Simulation summary

We ran r2SCAN+U on Sr<sub>3</sub>Fe<sub>2</sub>O<sub>5</sub> in Immm, No. 71 and found that its density is 5.18 g/cm³ and its energy above competing phases is 15 meV/atom.
We ran PBEsol with the coupling to phonons on Ti<sub>2</sub>RuRh in Fm-3m, No. 225 and found that its Sommerfeld coefficient γ is 14.11 mJ/(mol K²).
When CuGaSe<sub>2</sub> doped with magnesium (10^19 atoms/cm³) and chlorine (10^18.8 atoms/cm³) at a growth temperature of 400 °C, an anion share of 1 and a copper share of 1 is calculated with VASP (PBEsol with hybrid band edges), the acceptor level is 0.0408 eV, the log10 of the compensating charge per cm³ is 19.17 and the supersaturation is 0.634 eV.
We ran GGA-PBE on NdPdCd<sub>2</sub> in Cmcm, No. 63 and found that its density is 8.56 g/cm³, its energy above competing phases is -37 meV/atom and its states at Fermi level is 0.47 per eV per atom.
When YbPd in P2<sub>1</sub>3, No. 198 is calculated with r2SCAN+rVV10 (remark: the magnetic order is undecided), the largest atomic moment is 0.28 μB, the magnetisation is 0.00 T, the size of the spin polarisation at Fermi level is 0.0 % and the lead of parallel spins over the best other order is -3 meV per magnetic atom.
Experiment gives unstrained Sr2TiO4 (I4/mmm) a density of 4.7 g/cm³. Experiment gives unstrained Sr2TiO4 (K2NiF4 type, I4/mmm) a = 3.88, c = 12.6 Å (X-ray diffraction). We ran GGA-PBEsol on Ruddlesden-Popper Sr<sub>2</sub>TiO<sub>4</sub> (biaxially strained by -2% in the (001) plane) and found that its lattice constant a is 3.798 Å, its lattice constant c is 12.69 Å, its density is 5.206 g/cm³, its mean distance to the nearest neighbour is 2.096 Å, its shortest distance from Ti to its first shell of neighbours is 1.899 Å and its longest distance from Ti to its first shell of neighbours is 2.010 Å.
When ScReB4 in Cmmm is calculated with r²SCAN, the density is 7.88 g/cm³, the energy above competing phases is 83 meV/atom, the cohesive energy is 6.63 eV/atom and the states at Fermi level is 0.30 per eV per atom.
We ran GGA-PBEsol on Ba3SrCl8 in Pm-3m and found that its static dielectric constant is 7.8.
When ordered BaZr<sub>0.5</sub>Ti<sub>0.5</sub>O<sub>3</sub> in P4/mmm, No. 123 (1:1 superlattice) is calculated with GGA-PBEsol (remark: doubtful), the hole mass (harmonic mean over directions) is 1.270 m_e.
When BaSi (Cmcm) is measured, the volume is 30.97 Å³/atom (diffraction). When BaSi in Cmcm, No. 63 is calculated with PBE+D3(BJ), the volume is 30.3 Å³ per atom.
When BiTeI (P3m1) is measured, the optical gap is 0.39 eV (295 K, absorption). We ran HSE on BiTeI in P3m1 and found that its calculated band gap is 1.60 eV.
When Cu<sub>2</sub>ScGaO<sub>4</sub> in P-3m1, No. 164 (pressurized to 3 GPa) is calculated with GGA-PBEsol (remark: without LO-TO splitting), the highest zone-center phonon is 761 cm⁻¹.